First-principles data

compound & symmetry & case & theory & remark & result & experiment \\
\hline
RhPS & Pca2₁ & - & r2SCAN & - & optical dielectric constant 15.2; phonon contribution to the static permittivity 2.79; refractive index 3.90; refractive index anisotropy (Δn) 0.018; sub-bandgap reflectance 0.350; electronic dipole polarizability 8.96 Å³ per formula unit & - \\
GaAlP₂ & R3m & Cr dopant on a Ga site (Cr_Ga), at the allowed chemical potentials that minimize its formation energy & r²SCAN with HSE06 band edges & - & formation energy at the VBM for charge state +1 1.03 eV; formation energy at the VBM for charge state 0 1.63 eV; formation energy at the VBM for charge state -1 3.04 eV; formation energy at the VBM for charge state -2 5.21 eV & - \\
MgNi₂ & Fd3̄m & - & r2SCAN & - & ΔHf -0.17 eV/atom & MgNi2 (P63/mmc): formation enthalpy = -53.09 kJ/mol (calorimetry) \\
Zr₂Pd₃P₃ & Pnma & (001) surface & r2SCAN & - & surface energy γ 1.11 J m⁻² & - \\
SrZnO2 & R-3m & +2.4% biaxial strain in the (0001) plane & SevenNet-0 (machine-learned potential) & - & strain energy per atom 5.240 meV atom⁻¹; average in-plane normal stress (+ tensile, − compressive) 1.730 GPa & - \\
Sc₂ZrCo₂ & P4/mbm & - & r²SCAN with spin–orbit coupling & - & m_orb(Co) for M ∥ [1 1̄ 0] 0.046 μB; orbital magnetic moment of scandium with spins along c 0.000 μB; orbital magnetic moment of cobalt with spins along c 0.041 μB & - \\
Ta₂NbNi & P4/mmm & - & MACE-MPA-0 (machine-learned potential) & - & K0 199 GPa & - \\
Zn₂GeAs₄ & Pnma & - & r2SCAN & - & rms displacement of As along the a axis at 298 K 0.092 Å; r.m.s. amplitude of vibration of arsenic parallel to the b axis at 298 K 0.092 Å; u_rms of As along c at 298 K 0.094 Å & - \\
Rb₂NaIrBr₆ & P3̄m1 & - & r²SCAN+rVV10 & - & bulk modulus divided by modulus of rigidity 2.32; vl 2.06 km/s; shear-wave speed cs 1.08 km/s; mean acoustic wave velocity 1.20 km/s; Debye temperature θD 113 K; minimal lattice thermal conductivity (k_min) 0.23 W/m·K & - \\
Cu₂Cd₂Zn₅GeS₁₀ & C2 & - & r²SCAN+rVV10 & - & cell volume per atom 19.9 Å^3/atom & - \\
PtNi4 & I4/m & +2.4% biaxial strain in the (001) plane & v2-sregTM & - & calculated bandgap energy 0.00 eV & - \\
Sr₃Ir₂Zn₄ & C2/m & - & r2SCAN & metallic, and in good metals electrons carry most of the heat & bulk modulus divided by modulus of rigidity 2.71; vl 3.25 km/s; shear-wave speed cs 1.61 km/s; mean acoustic wave velocity 1.81 km/s; Debye temperature θD 189 K; minimal lattice thermal conductivity (k_min) 0.44 W/m·K & - \\
glassy GeO₂ & - & C dopant on a Ge site (C_Ge), site-to-site average & HSE06 & this method missed its lab check; a learned potential made the glass; only 3 of 6 sites gave a value & vertical charge transition level above the VBM, charge -1 to 0 2.10 eV; Ec − E_vert(-1→0) 3.11 eV & - \\
Sc₄CoRh₃ & Pmmm & - & r2SCAN & - & K0 135 GPa & - \\
Ti2VSe4 & Cm & - & r2SCAN & - & shear modulus G 43.0 GPa; elastic modulus (E) 106 GPa; Poisson's ratio (μ) 0.23; mass density 5.46 g/cc; bulk modulus B 66.3 GPa; universal anisotropy index A^U 0.26 & - \\
Ti2VS6 & P-1 & - & r²SCAN+rVV10 & - & ΔHf -1.34 eV/atom & - \\
PtSeS & P2₁/m & - & r²SCAN+rVV10 & - & C44 65.8 GPa; C55 22.8 GPa; C66 22.8 GPa; C15 0.4 GPa; C25 -14.9 GPa; C35 14.0 GPa & - \\
TlHg₂PaCl₆ & Fm3̄m & - & r²SCAN with spin–orbit coupling & - & SOC-induced valence-band spin splitting 0.00 meV; coefficient α of the SOC-induced valence-band spin splitting 0.00 eV Å; spin splitting ΔCB 0.00 meV; linear spin-splitting coefficient of the conduction band 0.00 eV Å & - \\
TiPd₆Pt & P4/mmm & - & r2SCAN & - & CIELAB lightness L* 86; CIE 1976 a* coordinate 0.00; b* value 2; colour coordinate C* (CIELAB) 2 & - \\
orthorhombic tridymite (SiO₂) & C222₁ & +2% [100] uniaxial strain & HSE06 & - & calculated minimum direct band gap 7.350 eV & unstrained SiO2 (P42/mnm): optical gap = 8.75 eV (single crystal, 290 K, optical absorption threshold) \\
Cs₂RbRuO₄ & C2 & - & r2SCAN & - & electron density-of-states effective mass 6.8 m0; Nc at room temperature 4.5e+20 cm^-3; energy distance to the next-lowest conduction band with the same spin orientation 0.02 eV; hole mass 14 m0; valence-band density-of-states effective mass 13 m0; valence band effective density of states Nv at room temperature 1.2e+21 cm^-3 & - \\
C14 PrMn₂ & P6₃/mmc & - & r2SCAN & 4f levels left out & calculated bandgap energy 0.00 eV & - \\
MgCu2In & Fm-3m & - & r2SCAN & - & optical reflectivity R at 450 nm 75 %; optical reflectivity R at 550 nm 66 %; optical reflectivity R at 633 nm 61 %; optical reflectivity R at 650 nm 59 % & - \\
InBi₉Sb₂ & P3̄m1 & - & r²SCAN+rVV10 & - & mass density 9.56 g/cc; energy above the lowest-energy combination of other phases 72 meV atom⁻¹; energy of cohesion 2.56 eV/atom; electronic DOS g(EF) 0.53 per eV per atom & - \\